{"formula": "Cs4TlCe3Se8 (cesium thallium cerium selenide)", "sg": "R-3m", "xc": "r2SCAN+rVV10", "plasma frequency [eV]": 1.04, "rms Fermi velocity [×10⁵ m/s]": 0.95, "resistivity times mean free path [×10⁻¹⁶ Ω m²]": 106, "lowest plasma frequency [eV]": 0.20, "highest plasma frequency [eV]": 1.26, "resistivity times mean free path along best axis [×10⁻¹⁶ Ω m²]": 72.7}
{"formula": "BaRh2Mg3", "sg": "P6/mmm", "xc": "r2SCAN+SOC", "density of states within about 0.2 eV of the Fermi level [states/eV per atom]": 0.404}
{"formula": "NaAgF5 (sodium silver fluoride)", "sg": "C2/c", "xc": "r2SCAN", "volume [Å³ per atom]": 15.4}
{"formula": "Cu2O", "sg": "I41/amd", "xc": "HSE06", "theoretical band gap [eV]": 1.37, "observed": "Cu2O (cuprite, simple cubic, Pn-3m): band gap = 2.12 eV (300 K, time-resolved two-photon photoemission)"}
{"formula": "1L molybdenum ditelluride in contact with copper(100)", "xc": "r2SCAN+rVV10", "unrelaxed work of separation [J/m²]": 1.00, "spacing [Å]": 2.51, "work function of the contact [eV]": 4.66}
{"formula": "hexagonal Na3Sb", "sg": "P63/mmc", "xc": "BLYP", "theoretical least direct gap [eV]": 0.45, "observed": "band gap = 1.1 eV (hexagonal, n-type photocathode)"}
{"formula": "filled skutterudite ThRu4P12", "case": "evaluated at temperature T = 600 K", "xc": "r2SCAN", "frequency below which heat is carried (50%) [cm-1]": 131, "frequency below which heat is carried (90%) [cm-1]": 250}
{"formula": "MgBe3B2N2 (01-12)", "sg": "R3m", "xc": "r2SCAN", "surface energy [J/m²]": 1.86}
{"formula": "Ca-Zn-Bi compound Ca2ZnBi2", "sg": "P2_1/c", "xc": "HSE06", "theoretical least direct gap [eV]": 0.62, "theoretical band gap with spin-orbit coupling [eV]": 0.00}
{"formula": "Ca3Au2Si3", "sg": "Cmcm", "xc": "r2SCAN", "mean Bader charge (Ca) [e]": 1.42, "mean Bader charge (Au) [e]": -1.36, "mean Bader charge (Si) [e]": -0.52}
{"formula": "I4/mmm La2BiO2(103) on I-42d CuAlTe2(110)", "xc": "r2SCAN+rVV10", "shortest distance across [Å]": 1.76, "interface dipole [eV]": -1.79}
{"formula": "Ni-In compound Ni3In", "sg": "Pm-3m", "case": "Sb_In center, site fraction 1/8", "xc": "HSE06", "remark": "doubtful: it includes the strain energy of another functional's geometry", "substitution energy [eV]": -0.66}
{"formula": "Al2SiTe", "sg": "I-42d", "case": "H_i center", "xc": "r2SCAN, against HSE06's band edges", "defect's donor level, below the conduction-band bottom [eV]": 0.78, "defect's deepest level, from the nearer band edge [eV]": 0.78, "defect's acceptor level, above the valence-band top [eV]": 0.82, "formation energy of interstitial H⁺ at the valence-band top [eV]": 0.62}
{"formula": "güggenite (Cu2MgO3)", "xc": "r2SCAN+rVV10", "formation energy [eV per atom]": -1.51}
{"formula": "LaY7O12 (lanthanum yttrium oxide)", "sg": "C2/c", "case": "Y_i center", "xc": "DD-RSH-CAM", "remark": "further charges may be stable", "transition level above valence band (-2/-3) [eV]": 6.54, "transition level below conduction band (-2/-3) [eV]": 0.38}
{"formula": "PtSn2(111) [Fm-3m]/potassium hexachlorostannate (111) [Fm-3m] interface", "xc": "r2SCAN+rVV10 with HSE06 band edges", "remark": "this method failed a lab check: a barrier's change between two metals on one substrate", "electron barrier [eV]": 0.19, "hole barrier [eV]": 3.50}
{"formula": "Ba2La2CoTe2O12", "sg": "R-3", "xc": "r2SCAN+U", "energy above hull [meV/atom]": 0.0, "density [g/cm³]": 6.71, "formation energy with spin-orbit coupling [eV/atom]": -2.513}
{"formula": "Ba8HfTi7O24 (barium hafnium titanium oxide)", "sg": "I4mm", "xc": "r2SCAN", "remark": "has imaginary modes", "most imaginary phonon frequency [cm-1]": -179, "highest phonon frequency [cm-1]": 802}
{"formula": "KNa5Se3", "sg": "Cmcm", "xc": "r2SCAN+rVV10 shifted to the HSE06 gap", "onset of direct absorption at 1 per μm [eV]": 2.91, "theoretical onset above band gap [eV]": 0.05, "onset of direct absorption at 10 per μm [eV]": 3.77, "direct absorption at 589 nm [per μm]": 0.00, "efficiency of an ideal solar cell 0.5 μm thick by direct absorption [%]": 5.5}
{"formula": "La-Pt-Ni-Al compound LaPtNiAl", "sg": "R3m", "xc": "vdW-DF-cx", "volume [Å³ per atom]": 19.4}
{"formula": "InGaAsP", "sg": "R3m", "xc": "r2SCAN+rVV10", "shear modulus [GPa]": 38.5, "Young's modulus [GPa]": 97.6, "Poisson ratio": 0.27, "density [g/cm³]": 5.03, "hydrostatic bulk modulus [GPa]": 70.2, "universal anisotropy index": 0.53}
{"formula": "RbNi(CN)2Cl", "sg": "I4/mmm", "xc": "r2SCAN", "quadrupole coupling size (Cl) [MHz]": 16.0, "highest NQR line (Cl) [MHz]": 8.00}
{"formula": "Cmc21 WP2(010) on R-3m AgScO2(01-12)", "xc": "r2SCAN+rVV10", "shortest distance across [Å]": 1.59, "interface dipole [eV]": 1.40}
{"formula": "Nb-Mo compound NbMo7", "sg": "R-3m", "case": "neutral B_i center, 32-atom cell, Nb-rich growth conditions", "xc": "r2SCAN+D3(BJ)-ATM", "formation energy [eV]": 1.67}
{"formula": "Cu-Ga compound CuGa3", "sg": "Immm", "xc": "r2SCAN", "volume [Å³ per atom]": 16.6}
{"formula": "V-Ru-Pd compound V2RuPd6", "sg": "C2/m", "xc": "r2SCAN", "volume [Å³ per atom]": 14.5}
{"formula": "C15H18ClF2NO", "sg": "C2", "xc": "r2SCAN+rVV10", "hole mass (at 14° from [101]) [m_e]": 9.9}
{"formula": "cubic ZrO2", "sg": "Fm-3m", "xc": "r2SCAN", "density [g/cm³]": 6.21, "energy above competing phases [meV/atom]": 56, "cohesive energy [eV/atom]": 7.46, "observed": "density = 6.09 g/cm³ (cubic, theoretical (fully dense)); ZrO2 (P21/c): cohesive energy = 7.59 eV per atom (atomization enthalpy at 298 K, from measured heats, thermochemical cycle)"}
{"formula": "WMoSSe3", "sg": "R3m", "case": "F_S center, site fraction 1/4", "xc": "rVV10", "remark": "doubtful", "net spin moment of the cell [μB]": 1, "largest spin moment on one atom [μB]": 0.273}
{"formula": "Zr2Ge (zirconium germanide)", "sg": "P4/nmm", "xc": "PBEsol", "formation energy [eV per atom]": -0.74}
{"formula": "La3Bi5O12 (lanthanum bismuth oxide)", "sg": "I-43m", "xc": "r2SCAN", "largest Pockels coefficient [pm/V]": 3.28, "largest n3r [pm/V]": 33.4, "largest n3r over the permittivity along the field [pm/V]": 1.77, "refractive index": 2.168}
{"formula": "YHSe", "sg": "P-6m2", "xc": "r2SCAN", "highest phonon frequency [cm-1]": 1191, "highest longitudinal phonon frequency at gamma [cm-1]": 1191, "mean phonon frequency [cm-1]": 440, "Debye temperature of the mean phonon frequency [K]": 844, "widest phonon gap [cm-1]": 522, "zero point energy [meV/atom]": 81.8}